Computed values

HSE06 predicts that rhombohedral BaBiF6 (barium bismuth fluoride) (R-3m) has a computed band gap of 1.25 eV. GW (G0W0@PBE) gives cubic intermetallic YPb3 (Pm-3m) a computed band gap of 0.00 eV. When YPb3 (Pm-3m) is measured, the band gap is 0 eV (L1_2, a metal, no gap). HSE06 gives monoclinic KSrY(BO3)2 (P21/m) a computed band gap of 5.69 eV. r2SCAN50 predicts that monoclinic Ba2GeSe2S2 (P21/m) (with the lattice vectors of Ba2SiSe2S2) has a computed band gap of 5.20 eV. HSE06 predicts that Co2Be (I4/mmm) has a computed band gap of 0.00 eV. LDA gives TaVC2 (P4/mmm) a computed band gap of 0.00 eV. HSE06 predicts that Ba2CaTe3 (P-3m1) has a computed band gap of 2.18 eV. rMS-RPBEl gives CuPt-ordered InAs0.5Sb0.5 (R3m) (2 GPa) a computed band gap of 0.00 eV. In the lab, InAs0.5Sb0.5 (alloy, zinc blende, F-43m) shows a band gap of 0.11 eV (film, 5 K, magneto-infrared transmission). rev-vdW-DF2 predicts that tetragonal PbSnSe2 (lead tin selenide) (P4/mmm) has a computed band gap of 0.00 eV. HSE06 predicts that monoclinic TlSc(CO3)2 (C2/c) has a computed band gap of 5.32 eV. HSE06 predicts that cubic Ba3V2Se8 (barium vanadium selenide) (I-43d) has a computed band gap of 2.06 eV. r²SCAN gives rhombohedral NaBa3BiO6 (sodium barium bismuth oxide) (R-3c) a computed band gap of 2.54 eV. HSE06 predicts that tetragonal K4AgBr6 (potassium silver bromide) (P4/mnc) has a computed band gap of 0.83 eV. HSE06 gives Ta2CTeS (P3m1) a computed band gap of 0.00 eV. SCAN gives tetragonal ordered Ga0.2Al0.8As0.8Sb0.2 (I-4m2) a computed band gap of 1.19 eV. HSE06 gives CsCeCu2As2 (P-3m1) a computed band gap of 0.00 eV. HSE06 gives Ho2SiO5 (P21/c) (remark: 4f levels left out) a computed band gap of 6.51 eV. r2SCAN+rVV10 predicts that monoclinic LiTlCdTe2 (lithium thallium cadmium telluride) (C2/m) has a computed band gap of 1.67 eV. HSE06 gives triclinic TlBi2Cl7 (thallium bismuth chloride) (P-1) a computed band gap of 4.11 eV. GW (G0W0@PBE) gives cubic lithium hydride (LiH) (Fm-3m) a computed band gap of 4.78 eV. HSE03 gives C10H7F2N3O (P-1) (at 0.5 GPa) a computed band gap of 4.05 eV. r²SCAN gives Pt2InSi2 (C2/m) a computed band gap of 0.00 eV. GW (G0W0@r2SCAN) gives insoluble anhydrite (calcium sulphate) a computed band gap of 9.71 eV. HSE06 predicts that tetragonal Sr2Sc2O5 (strontium scandium oxide) (P4/mmm) (biaxially strained by -1.5% in the (100) plane) has a computed band gap of 3.56 eV.